Calculated properties

- Ba2UO4 [No. 55]: r²SCAN+U shifted to the HSE06 gap refractive index n along [100] at λ = 589 nm 2.17, refractive index n_b at 589 nm 2.04, c-axis refractive index at 589 nm 2.17
- Rb2Li2GeO4 [No. 2]: r2SCAN meta-GGA net magnetization 0.00 μ_B/atom
- molybdenum trichloride (MoCl3) [No. 163]: r²SCAN+U+rVV10 Mo RMS displacement per axis at 0 K 0.041 Å, Cl RMS displacement per axis at 0 K 0.057 Å
- MgSnO3 [I4/mcm], electrons: r²SCAN + spin-orbit coupling Seebeck coefficient (1e+18 cm⁻³ doping, 600 K) -412 μV K⁻¹, Seebeck coefficient (1e+19 cm⁻³ doping, 600 K) -221 μV K⁻¹, Seebeck coefficient (1e+20 cm⁻³ doping, 600 K) -74 μV K⁻¹
- Ac4PdO7 [No. 12]: r2SCAN meta-GGA number of electrons in occupied 4d states per Pd atom 8.5, band center ε_4d − E_VBM of occupied Pd states -2.32 eV, number of electrons in occupied 6d states per Ac atom 1.1, band center ε_6d − E_VBM of occupied Ac states -2.29 eV, number of electrons in occupied 5f states per Ac atom 0.4, band center ε_5f − E_VBM of occupied Ac states -1.70 eV
- AuIn5Te8 [No. 5]: HSE06 hybrid DFT calculated band gap 0.71 eV; vs experiment: AuIn5Te8 (alloy, P-42c): band gap 0.77 eV (UV-vis absorption)
- BiInSe3 [R3m]: r²SCAN and r²SCAN+rVV10 maximum Pockels coefficient r_max 6.11 pm/V, max. electro-optic FOM (n³r) 186 pm/V, maximum electro-optic figure of merit n³r/ε (ε along the field) 14.6 pm/V
- InGa7Se7S [No. 156]: PBEsol+D3(BJ) harmonic mean of the directional hole effective masses 0.268 m0